Simulation summary

Ba(OH)Br·2H2O (P4/nmm) by r²SCAN -> volume 12 A^3/atom [measured: volume 12.17 Å³/atom (diffraction)]
Cs2SrPbF6 (Pc) by r²SCAN -> volume 22 A^3/atom